Values from experiment

formula, source, volume of the conventional unit cell
"K2Co3H6S3O16 (Cmc21, 120 atoms per cell, 173 K, diffraction)", experimental, "1315 Å³, or 10.96 Å³ per atom"
"C6H5N5 (Cc, 64 atoms per cell, 298 K, diffraction)", experimental, "618.2 Å³, or 9.66 Å³ per atom"
"InBi (P4/nmm, 4 atoms per cell)", experimental, "120.2 Å³, or 30.05 Å³ per atom"
"KVTeO5 (P21/c, Z = 4, 293 K, diffraction)", experimental, "493.1 Å³, or 15.41 Å³ per atom"
"Li3Bi (cubic, Fm-3m, 16 atoms per cell)", experimental, "301.8 Å³, or 18.87 Å³ per atom"
"U (P42nm, 30 atoms per cell, diffraction)", experimental, "616.4 Å³, or 20.55 Å³ per atom"
"AlFeCo2 (Fm-3m, Z = 4, polycrystal, XRD)", experimental, "188.2 Å³, or 11.76 Å³ per atom"
"K2MnCl6 (Fm-3m, 36 atoms per cell, powder)", experimental, "897.1 Å³, or 24.92 Å³ per atom"
"YbHg2 (P-3m1, 3 atoms per cell, diffraction)", experimental, "73.36 Å³, or 24.45 Å³ per atom"
"FeS2 (pyrite, Pa-3, Z = 4, 300 K)", experimental, "158.9 Å³, or 13.24 Å³ per atom"
"ZrV2O7 (cubic, Pa-3, 40 atoms per cell, ceramic, 298 K, X-ray diffraction)", experimental, "670.3 Å³, or 16.76 Å³ per atom"
"Ni (fcc, Fm-3m, 4 atoms per cell)", experimental, "43.54 Å³, or 10.88 Å³ per atom"